Simulation summary

formula & space group & system & functional & result & measured \\
\hline
Cu$_4$KSe$_4$ & I4/m & element: K & a learned potential, harmonic, at constant volume, on a structure that the potential relaxed and DFT didn't & constant-volume heat capacity C$_V$ at 298 K (MLIP, harmonic approximation) 215.1 J/(mol K) & - \\
Au$_2$Ca$_3$Ga$_5$Zn$_4$ & Immm & - & a learned potential, quasi-harmonic to first order, at constant pressure, on a structure that the potential relaxed and DFT didn't & MLIP-predicted specific heat at constant pressure at 300 K 350 J/(mol K) & - \\
AgS$_3$Ta & Cmcm & - & r2SCAN, harmonic & vibrational contribution to the entropy at 298 K using the r²SCAN functional 155.0 J/(mol K); minimum r2SCAN phonon frequency at cell-doubling zone-boundary points (negative if imaginary) 22 cm⁻¹; r2SCAN maximum zone-center phonon frequency without the nonanalytic correction 388 cm⁻¹; average phonon frequency (r2SCAN) 215 cm⁻¹; zero-point energy (ZPE) calculated with r2SCAN 40.0 meV per atom; largest imaginary phonon frequency (r2SCAN, given as negative, 0 if none) 0 cm⁻¹ & - \\
RuOsIr2 & R-3 & - & r2SCAN, quasi-harmonic to first order, at constant pressure & r2SCAN isobaric heat capacity at 300 K 98.4 J/(mol K) & - \\
InBNSb & R3m & - & GGA-PBEsol & lowest q = 0 optical phonon frequency ν$_{opt}$ (minus sign if imaginary) 79.41 cm⁻¹; α$_V$/3 (300 K) 7.153 ×10⁻⁶ K⁻¹; basal-plane linear expansion coefficient α$_⊥$ at 300 K 6.609 ×10⁻⁶ K⁻¹; c-axis coefficient of thermal expansion (CTE) at 300 K 8.240 ×10⁻⁶ K⁻¹; Grüneisen parameter at 300 K 1.086; molar heat capacity at constant pressure and 300 K 78.88 J/(mol K) & - \\
AgISn$_4$Te$_4$ & I4/m & temperature: 600 & PET-OMAD, anharmonic (SCPH), on a structure that the potential relaxed and DFT didn't & vibrational free energy F$_{vib}$ at T = 600 K (SCPH, ML potential) -272.8 meV per atom; vibrational entropy at 600 K by SCPH in a learned potential 687 J/(mol K); SCPH stabilisation temperature with a machine-learned force field 0.0 K & - \\
Sm2MoSiO8 & I-4m2 & - & a learned potential, quasi-harmonic to first order, at constant pressure, on a structure that the potential relaxed and DFT didn't & MLIP-predicted specific heat at constant pressure at 300 K 221 J/(mol K) & - \\
AlF$_6$In$_2$K & R$\bar{3}$ & - & a learned potential, harmonic, on a structure that the potential relaxed and DFT didn't & upper edge divided by lower edge of the lowest-frequency gap in the phonon spectrum computed with a machine-learning force field (1 without a gap) 1.18; zero-point vibrational energy (ZPVE) from a machine-learning interatomic potential 43.8 meV per atom; MLIP vibrational entropy S$_{vib}$ at 298 K 324 J/(mol K) & - \\
RhSi$_3$Tb$_2$ & Fmmm & - & a learned potential, quasi-harmonic to first order, at constant pressure, on a structure that the potential relaxed and DFT didn't & MLIP-predicted specific heat at constant pressure at 300 K 136.2 J/(mol K) & - \\
ClCsCu$_2$S & R$\bar{3}$m & element: Cu & PET-OMAD, harmonic (on a structure that the potential relaxed and DFT didn't) & upper edge divided by lower edge of the lowest-frequency gap in the phonon spectrum computed with a machine-learning force field (1 without a gap) 1.62; zero-point vibrational energy (ZPVE) from a machine-learning interatomic potential 27.0 meV per atom; MLIP vibrational entropy S$_{vib}$ at 298 K 219.0 J/(mol K); constant-volume heat capacity C$_V$ at 298 K (MLIP, harmonic approximation) 117.0 J/(mol K); MLIP-predicted mean copper phonon frequency 133 cm⁻¹ & - \\
layered LiO$_2$Rh & - & - & GGA-PBEsol & lowest q = 0 optical phonon frequency ν$_{opt}$ (minus sign if imaginary) 147.8 cm⁻¹; α$_V$/3 (300 K) 15.70 ×10⁻⁶ K⁻¹; basal-plane linear expansion coefficient α$_⊥$ at 300 K 10.34 ×10⁻⁶ K⁻¹; c-axis coefficient of thermal expansion (CTE) at 300 K 26.44 ×10⁻⁶ K⁻¹; Grüneisen parameter at 300 K 1.721; molar heat capacity at constant pressure and 300 K 79.28 J/(mol K) & - \\
rock-salt ScSe & Fm$\bar{3}$m & - & GGA-PBEsol & α$_V$/3 (300 K) 14.14 ×10⁻⁶ K⁻¹; Grüneisen parameter at 300 K 1.916; molar heat capacity at constant pressure and 300 K 49.18 J/(mol K); entropy at 298.15 K 69.48 J/(mol K) & - \\
Li2ZnGeTe4 & I-4 & - & r2SCAN+rVV10, harmonic, at constant volume & molar heat capacity at constant volume at 298 K (harmonic, r²SCAN) 185.6 J/(mol K) & - \\
LiSe$_2$Y & R$\bar{3}$m & temperature: 300 & PET-OMAD, anharmonic (SCPH), at 300 K (on a structure that the potential relaxed and DFT didn't) & V(300 K) from SCPH with an ML potential 22.73 A^3/atom; vibrational entropy at 300 K by SCPH in a learned potential 140.4 J/(mol K) & - \\
LuCuW2O8 & P-1 & - & a learned potential, quasi-harmonic to first order, at constant pressure, on a structure that the potential relaxed and DFT didn't & MLIP-predicted specific heat at constant pressure at 300 K 224 J/(mol K) & - \\
KNbS$_2$ & P6$_3$/mmc & - & GGA-PBEsol & entropy at 298.15 K 103.76 J/(mol K) & - \\
Pt & Fm-3m & at 5 GPa & GGA-PBEsol & α$_V$/3 (300 K) 7.450 ×10⁻⁶ K⁻¹; Grüneisen parameter at 300 K 2.498; molar heat capacity at constant pressure and 300 K 25.63 J/(mol K); entropy at 298.15 K 39.83 J/(mol K) & Pt (Fm-3m) at ambient pressure: linear thermal expansion coefficient 9 10⁻⁶/K (at STP), heat capacity 25.3 J/(mol K); Pt (fcc, Fm-3m) at ambient pressure: Grüneisen parameter 2.54, standard entropy 41.63 J/(mol K) (298 K) \\
GeMgRh & P4/nmm & - & PBEsol, harmonic & ratio of upper to lower edge frequency of the lowest phonon band gap (PBEsol, 1 if no gap) 1; PBEsol zero-point energy 33.8 meV per atom; PBEsol vibrational entropy S$_{vib}$ at 298 K 92.7 J/(mol K); constant-volume heat capacity at 298 K (PBEsol, harmonic approximation) 69.9 J/(mol K) & - \\
CaMgO$_6$Si$_2$ & R$\bar{3}$ & - & PET-OMAD-S (machine-learned potential) & entropy at 298.15 K 127.9 J/(mol K) & CaMgO6Si2 (diopside, C2/c): standard entropy 34.2 cal/(mol K) (298 K) \\
AsH$_3$Ni$_2$O$_6$ & Cm & - & a learned potential, harmonic, on a structure that the potential relaxed and DFT didn't & upper edge divided by lower edge of the lowest-frequency gap in the phonon spectrum computed with a machine-learning force field (1 without a gap) 1.02; zero-point vibrational energy (ZPVE) from a machine-learning interatomic potential 134.9 meV per atom; MLIP vibrational entropy S$_{vib}$ at 298 K 139 J/(mol K) & - \\
AlGa$_2$P$_3$ & P3m1 & - & GGA-PBEsol & entropy at 298.15 K 148.08 J/(mol K) & - \\
CaCd2P2 & P-3m1 & - & GGA-PBEsol & entropy at 298.15 K 172.40 J/(mol K) & - \\
scheelite-type MoO$_4$Sr & - & element: Mo & PET-OMat, harmonic, on a structure that the potential relaxed and DFT didn't & upper edge divided by lower edge of the lowest-frequency gap in the phonon spectrum computed with a machine-learning force field (1 without a gap) 1.11; zero-point vibrational energy (ZPVE) from a machine-learning interatomic potential 61.6 meV per atom; MLIP vibrational entropy S$_{vib}$ at 298 K 144.6 J/(mol K); MLIP-predicted mean molybdenum phonon frequency 269 cm⁻¹; MLIP-predicted mean force constant ⟨k⟩ of Mo atoms 810 N/m; √⟨u²⟩ per Cartesian direction for Mo at T = 0 K (machine-learned force field) 0.0374 Å & standard entropy 136.6 J/(mol K) (298.15 K, low-temperature calorimetry) \\
C$_2$MoV & P$\bar{3}$m1 & - & GGA-PBEsol & entropy at 298.15 K 64.88 J/(mol K) & - \\
CdO$_6$Ra$_2$W & Fm$\bar{3}$m & - & PBEsol, harmonic, at constant volume & constant-volume heat capacity at 298 K (PBEsol, harmonic approximation) 208 J/(mol K) & - \\
Mg$_2$Si & Fm$\bar{3}$m & - & PET-OMAD, quasi-harmonic to first order, at constant pressure (on a structure that the potential relaxed and DFT didn't) & MLIP-predicted specific heat at constant pressure at 300 K 69.0 J/(mol K) & heat capacity 68.43 J/(mol K) (298.15 K, calorimetry) \\
LiS$_4$Zr$_2$ & Fd$\bar{3}$m & - & PBEsol, quasi-harmonic to first order, at constant pressure, with the electrons' part, if any & isobaric heat capacity C$_p$ at 300 K (PBEsol) 159.6 J/(mol K) & - \\
LaPtSn & P-62m & - & a learned potential, harmonic, on a structure that the potential relaxed and DFT didn't & upper edge divided by lower edge of the lowest-frequency gap in the phonon spectrum computed with a machine-learning force field (1 without a gap) 1; zero-point vibrational energy (ZPVE) from a machine-learning interatomic potential 20.4 meV per atom; MLIP vibrational entropy S$_{vib}$ at 298 K 128.1 J/(mol K) & - \\
C$_2$GaNb$_3$ & R3m & - & PBEsol, harmonic, at constant volume & constant-volume heat capacity at 298 K (PBEsol, harmonic approximation) 117.0 J/(mol K) & - \\
BAl2P2As & I-4m2 & - & PET-OMAD-S (machine-learned potential) & lowest q = 0 optical phonon frequency ν$_{opt}$ (minus sign if imaginary) 94.46 cm⁻¹; α$_V$/3 (300 K) 3.971 ×10⁻⁶ K⁻¹; Grüneisen parameter at 300 K 0.607; molar heat capacity at constant pressure and 300 K 120.54 J/(mol K); entropy at 298.15 K 123.60 J/(mol K) & - \\
GeN$_2$Zn & R3m & - & GGA-PBEsol & entropy at 298.15 K 71.52 J/(mol K) & - \\
MoTa & P4/nmm & - & PET-OMAD-S (machine-learned potential) & lowest q = 0 optical phonon frequency ν$_{opt}$ (minus sign if imaginary) 124.9 cm⁻¹; α$_V$/3 (300 K) 5.778 ×10⁻⁶ K⁻¹; Grüneisen parameter at 300 K 1.566; molar heat capacity at constant pressure and 300 K 47.64 J/(mol K); entropy at 298.15 K 66.18 J/(mol K) & - \\